First-principles data

Compound	Symmetry	System	Functional	Remark	Result	experiment
In4SiGeS2Te4	Amm2	at 1.5 GPa	OFR2	-	electronic density of states near the Fermi level (within about 0.4 eV) 0.386 states/eV per atom	-
Ba2SrZn2Ga2	R-3m	neutral Ba vacancy, 28-atom cell	PBEsol	-	electronic density of states near the Fermi level (within about 0.4 eV) 0.835 states/eV per atom	-
Ir2Rh4Al3Ga3	Pmmm	+0.8% uniaxial strain along [100]	r2SCAN+SOC	doubtful: the average over energy may be far from the value at the Fermi level itself, and can even change the other way	electronic density of states near the Fermi level (within about 0.4 eV) 0.337 states/eV per atom	-
Zr11TaCo2Ga4	No. 38	-	PBEsol	-	electronic density of states near the Fermi level (within about 0.4 eV) 1.022 states/eV per atom	-
Hf3PdNiAuAl3	No. 143	-	r2SCAN+SOC	-	electronic density of states near the Fermi level (within about 0.4 eV) 0.505 states/eV per atom	-
TiRu2	No. 65	-	WC	-	electronic density of states near the Fermi level (within about 0.4 eV) 1.145 states/eV per atom	-
CoAg4Al3	No. 25	Fe(Co), sublattice concentration 1/4	PBEsol	-	electronic density of states near the Fermi level (within about 0.4 eV) 0.470 states/eV per atom; spin polarisation of the electronic states near the Fermi level -18.17 %; total spin moment per cell 3.225 μB; largest atomic spin magnetic moment 2.286 μB	-
CuPtSb	No. 216	V(Pt) (q = 0), 24-site supercell	HISS	-	electronic density of states near the Fermi level (within about 0.4 eV) 0.383 states/eV per atom	-
V5S8	No. 12	-	AM05	-	electronic density of states near the Fermi level (within about 0.4 eV) 0.810 states/eV per atom; spin polarisation of the electronic states near the Fermi level 11.11 %; largest atomic spin magnetic moment 1.641 μB	ordered moment 1.5 μB (for V, neutron diffraction)
Ni3Ge	P63/mmc	-	r²SCAN	-	electronic density of states near the Fermi level (within about 0.4 eV) 0.835 states/eV per atom	-
V5RhSi2	No. 115	Vac(V) (q = 0) (site 1 of 2), 32-site supercell	optB86b-vdW	-	electronic density of states near the Fermi level (within about 0.4 eV) 0.803 states/eV per atom	-
SnGe4C	No. 8	In(Ge) (next to 1 C), with 12.5% indium	rev-vdW-DF2	-	electronic density of states near the Fermi level (within about 0.4 eV) 0.186 states/eV per atom	-
beta-ZrSi	-	Mn(Zr), sublattice concentration 1/12	PBEsol	-	electronic density of states near the Fermi level (within about 0.4 eV) 0.372 states/eV per atom; spin polarisation of the electronic states near the Fermi level 0.78 %; total spin moment per cell 3.017 μB; largest atomic spin magnetic moment 3.016 μB	-
Sc4AgCu2Zn	No. 166	V(Zn) (q = 0), 32-site supercell	r2SCAN+SOC	-	electronic density of states near the Fermi level (within about 0.4 eV) 0.791 states/eV per atom	-
In7N6As	No. 1	S(N) (site 3 of 6), sublattice concentration 1/12	HSE06	-	electronic density of states near the Fermi level (within about 0.4 eV) 0.062 states/eV per atom	-
ordered BaMg0.75Zn0.25	No. 123	Ga(Zn), sublattice concentration 1/4	PBEsol	-	electronic density of states near the Fermi level (within about 0.4 eV) 0.913 states/eV per atom	-